Computed values

formula  symmetry  case  theory  remark  result  lab value
CuCoO₃  R-3  T = 300 K  r2SCAN+U  -  frequency below which heat is carried in 100 nm grains (50%) 142 cm-1; frequency below which heat is carried in 100 nm grains (90%) 267 cm-1  -
ordered CaS₀.₅Te₀.₅  P4/mmm  -  PBEsol  -  theoretical smallest direct gap 1.548 eV  -
Ti₃O  P-31c  -  r²SCAN  -  rms displacement at 298 K (Ti, c) 0.061 Å; rms displacement at 298 K (Ti, perpendicular to c) 0.065 Å; rms displacement at 298 K (O, c) 0.064 Å; rms displacement at 298 K (O, perpendicular to c) 0.069 Å  -
NbAu₂  P6/mmm  -4.5% (11-20) biaxial strain  PBEsol  -  volume 15.9 Å³ per atom  unstrained NbAu2 (P6/mmm): volume = 16.89 Å³/atom (diffraction)
FrBe₂F₅  C2  -  r2SCAN shifted to the HSE06 gap + spin-orbit coupling  -  refractive index at long wavelengths 1.42; electronic permittivity 2.00; refractive index at 589 nm 1.42; birefringence at long wavelengths 0.001; birefringence at 589 nm 0.001; Abbe number 98  -
VNi₆Pt  P-6m2  -  r²SCAN  metallic, and in good metals electrons carry most of the heat  bulk over shear modulus 2.57; longitudinal sound speed 5.46 km/s; transverse sound speed 2.76 km/s; mean sound speed 3.10 km/s; Debye temperature 410 K; minimum lattice thermal conductivity 1.2 W/(m K)  -
K₂BaThSe₄  P2/m  -  r2SCAN+rVV10  -  mean Bader charge (K) 0.81 e; mean Bader charge (Ba) 1.42 e; mean Bader charge (Th) 2.25 e; mean Bader charge (Se) -1.32 e  -
MgTe₂O₅  Pbcn  -  HSEsol  -  theoretical band gap 3.29 eV  -
MgAgInSn  Cm  -  r²SCAN  -  field gradient Vzz (In) -8.24 ×10²¹ V/m²; field gradient's asymmetry (In) 0.18; quadrupole coupling size (In) 154 MHz; highest NQR line (In) 25.6 MHz; field gradient Vzz (Sn) 7.33 ×10²¹ V/m²; field gradient's asymmetry (Sn) 0.62  -
Ba₂GeN₂  Cmce  T = 300 K  r²SCAN  -  cubic forces at classical thermal displacements percent of harmonic 23; four phonon percent of heat carrying phonons scattering 14; tunnelling percent of conductivity 17  -
ordered Sr₀.₅Ca₀.₅O  I4₁/amd  antisite Ca on the Sr sublattice (Ca(Sr)), in the growth limit that most favours this defect  r2SCAN with HSE06 band edges  -  formation energy with Fermi level at valence band top (charge 0) 0.00 eV  -
Zr₂Co₂Pb  Cmmm  -  r²SCAN  -  spin polarisation of the current, negative for the minority spin 0.00 %; lowest plasma frequency of any direction 2.06 eV; highest plasma frequency of any direction 4.12 eV; resistivity times mean free path 17.3 10⁻¹⁶ Ω m²; resistivity times mean free path, along the best axis 10.9 10⁻¹⁶ Ω m²; resistivity times mean free path, along the worst axis 35.7 10⁻¹⁶ Ω m²  -
IrF₄  P2₁2₁2₁  -  r²SCAN  -  hole mass (along b) 7.5 m_e; hole mass (along c) 25 m_e  -
vertical LaOI/Cu₂WS₄ heterostructure of monolayers  -  -  r2SCAN+rVV10 with HSE06 band edges  -  electron barrier from the lower sheet into the upper 1.39 eV  -
Ga₂GeTe₄  I-4  -  r2SCAN+rVV10  -  mean electron effective mass 0.43 electron masses  -
ScVO4  C2/c  Ti substituting for Sc, 1 in 4  LDA+U  doubtful  theoretical widest gap near the Fermi level 0.968 eV  undoped ScVO4 (I41/amd): optical gap = 3.49 eV (77 K, lowest band of the luminescence excitation spectrum)